Ni3Sb (Pm-3m) was studied in r2SCAN, where its net spin moment (with spin-orbit coupling) equals 0.27 μB per formula unit.

NaLiZn3O4 (Cm) was studied in r2SCAN, where its elastic constant (C11) equals 165 GPa, its elastic constant (C12) equals 55.0 GPa, its elastic constant (C13) equals 67.2 GPa, its elastic constant (C22) equals 159 GPa, its elastic constant (C23) equals 62.6 GPa and its elastic constant (C33) equals 159 GPa.

Within r2SCAN+rVV10, melt-quenched amorphous Zr0.57Hf0.43O2 (remark: a learned potential made the glass; this method failed its lab check; its conductivities tend to be low) is found to have a Allen-Feldman thermal conductivity (100 K) of 0.449 W/(m K), a Allen-Feldman thermal conductivity (150 K) of 0.637 W/(m K), a Allen-Feldman thermal conductivity (200 K) of 0.775 W/(m K), a Allen-Feldman thermal conductivity (250 K) of 0.873 W/(m K), a Allen-Feldman thermal conductivity (400 K) of 1.03 W/(m K) and a Allen-Feldman thermal conductivity (500 K) of 1.08 W/(m K).

Within r2SCAN+rVV10, Zn2SnSe4 (I-42m) (300 K) is found to have a frequency below which heat is carried in 100 nm grains (50%) of 45 cm-1 and a frequency below which heat is carried in 100 nm grains (90%) of 83 cm-1.

Within r2SCAN, ordered Sr0.5Ca0.5S2 (P2/c) is found to have a lowest optical phonon at the zone centre (negative if imaginary) of 56.88 cm⁻¹.

P63/mcm Hf5Ge3(10-10) on I4mm Pb2ZrTiO6(100) [perovskite (110)] was studied in r2SCAN+rVV10 with HSE06 band edges (remark: this method failed a lab check: a barrier's change between two metals on one substrate), where its hole barrier equals 2.84 eV.

Ca2ZnAl2 (Immm) was studied in r2SCAN, where its width of hyperbolic range equals 0.14 eV and its mean interband ε2 from 800 to 2500 nm equals 29.

Within r2SCAN, CuSbS2 (C2/c) is found to have an elastic constant (C44) of 19.9 GPa, an elastic constant (C55) of 16.7 GPa, an elastic constant (C66) of 31.0 GPa, an elastic constant (C15) of -11.7 GPa, an elastic constant (C25) of -3.5 GPa and an elastic constant (C35) of -14.6 GPa.

ordered Rb2S0.5Se0.5 (P4/mmm) (under biaxial strain of +0.5% in the (001) plane) was studied in HSE03+SOC, where its lowest optical phonon at the zone centre (negative if imaginary) equals 45.00 cm⁻¹.

Within r2SCAN, an isolated Cu impurity in Ni3In (P63/mmc) (remark: it replaces Ni) is found to have a heat of solution at saturation of 0.02 eV and a change of volume of 0.9 Å³ per solute atom.

TaRu3 (I4/mmm) (in the WRu3 lattice) was studied in PBEsol, where its resistivity from phonons at 300 K (in the basal plane) equals 14.44 μΩ cm, its resistivity from phonons at 300 K (along c) equals 13.26 μΩ cm, its electron-phonon coupling constant λ equals 0.624 and its electrons' mean free path at 300 K equals 4.705 nm.

Within r2SCAN, MgNiGa6 (R-3m) is found to have an absorption of a small sphere in water (400 to 700 nm) of 8.8 μm²/μm³ and an absorption of a small sphere in water (700 to 1350 nm) of 2.4 μm²/μm³.

Within r2SCAN, w-boron arsenide is found to have a highest mode slope of 5.9 cm-1/GPa, a highest mode Gruneisen parameter of 1.18, a least Gruneisen parameter of modes from 50 cm-1 of -0.1 and a bulk modulus of 141 GPa. In experiments on BAs (zinc blende, F-43m), the bulk modulus is 148 GPa.

C12H24N2O2 (P21/c) was studied in r2SCAN+rVV10, where its electrons per atom (filled shells, N 2p) equals 3.8 and its band centre from the valence band top (filled shells, N 2p) equals -4.05 eV.

YInBi2 (P4/mmm) was studied in r2SCAN+rVV10, where its mean Bader charge (Y) equals 1.59 e, its mean Bader charge (In) equals -0.06 e and its mean Bader charge (Bi) equals -0.76 e.

Within r2SCAN+U+rVV10, Tl2Ni(H2P2O7)2·2H2O (P-1) is found to have a bulk over shear modulus of 2.08, a longitudinal sound speed of 3.23 km/s, a transverse sound speed of 1.75 km/s, a mean sound speed of 1.95 km/s, a Debye temperature of 259 K and a minimum lattice thermal conductivity of 0.74 W/(m K).

RaZr(PO4)2 (C2/m) was studied in r2SCAN, where its electron mass (along b) equals 0.91 m_e, its electron mass (at 10° from the normal to the ab plane) equals 3.6 m_e and its electron mass (at 10° from a) equals 6.3 m_e.

Within r2SCAN, Y4GePS2 (P2/m) is found to have a resistivity times mean free path along worst axis of 26.6 ×10⁻¹⁶ Ω m².

Pb2MnTeO6 (Fm-3m) was studied in r2SCAN, where its Neel temperature equals 54 K, its mean field temperature equals 119 K, its Curie Weiss temperature equals -290 K, its magnon bandwidth equals 23 meV, its fastest magnon speed equals 14 km/s and its slowest magnon speed equals 4.2 km/s.

Rb2CrSnF6 (C2/m) was studied in r2SCAN+U, where its formation energy equals -2.71 eV per atom.

Within r2SCAN+rVV10, Sr2CaSe3 (P-3m1) is found to have a vibrational free energy (50 K) of 24 meV/atom, a vibrational free energy (100 K) of 19 meV/atom, a vibrational free energy (200 K) of -4 meV/atom, a vibrational free energy (298 K) of -38 meV/atom, a vibrational free energy (600 K) of -188 meV/atom and a vibrational free energy (1000 K) of -446 meV/atom.

Within HSE12+SOC, CsHgBiF6 (P312) is found to have a calculated band gap of 5.18 eV.

Within r2SCAN+rVV10, BaBiSe3 (C2/m) is found to have an energy above hull of 112 meV/atom, a cohesive energy of 3.69 eV/atom, a density of 5.76 g/cm³ and a formation energy with spin-orbit coupling of -1.069 eV/atom.

Within r2SCAN+rVV10, Sc4SnBiTe2 (P2/m) is found to have an electrons per atom (filled shells, Sc 3d) of 1.8, a band centre from the Fermi level (filled shells, Sc 3d) of -2.55 eV, an electrons per atom (filled shells, Sn 5s) of 1.5, a band centre from the Fermi level (filled shells, Sn 5s) of -7.72 eV, an electrons per atom (filled shells, Sn 5p) of 3.4 and a band centre from the Fermi level (filled shells, Sn 5p) of -2.09 eV.

NaNpVCl6 (P-31c) was studied in r2SCAN+U, where its electrons per atom (filled shells, Np 6d) equals 1.6, its electrons per atom (filled shells, Np 5f) equals 4.2, its band centre from the valence band top (filled shells, Np 5f) equals -0.41 eV, its electrons per atom (filled shells, V 3d) equals 3.6, its band centre from the valence band top (filled shells, V 3d) equals -0.96 eV and its electrons per atom (filled shells, Cl 3p) equals 5.5.

Ti2MoRh (P4/mmm) was studied in r2SCAN, where its interband ε2 (0.5 eV) equals 74, its interband ε2 (0.75 eV) equals 62, its interband ε2 (1 eV) equals 51, its interband ε2 (1.25 eV) equals 42, its interband ε2 (1.5 eV) equals 36 and its interband ε2 (2 eV) equals 27.

Within HSE06, HfNb4 (R-3m) is found to have a calculated band gap of 0.00 eV.

Within r2SCAN, LaAuOTe (Cmme) is found to have an energy above hull of 51 meV/atom, a cohesive energy of 5.16 eV/atom, a density of 8.58 g/cm³ and a formation energy with spin-orbit coupling of -2.028 eV/atom.

Mg3MnS4 (P-43m) was studied in HSE06, where its net magnetic moment equals 0.00 μB per atom.

ZnAlSbS (R3m) was studied in r2SCAN (remark: doubtful: the gap is so narrow that the bands may be inverted), where its hole mass (harmonic mean over directions) equals 0.226 m_e.

MgFeInO4 (Imma) was studied in r2SCAN+U, where its electrons per atom (filled shells, O 2p) equals 5.2 and its band centre from the valence band top (filled shells, O 2p) equals -2.12 eV.

SrAgAuAl3 (P63/mmc) was studied in HSE06, where its volume equals 20.1 Å³ per atom.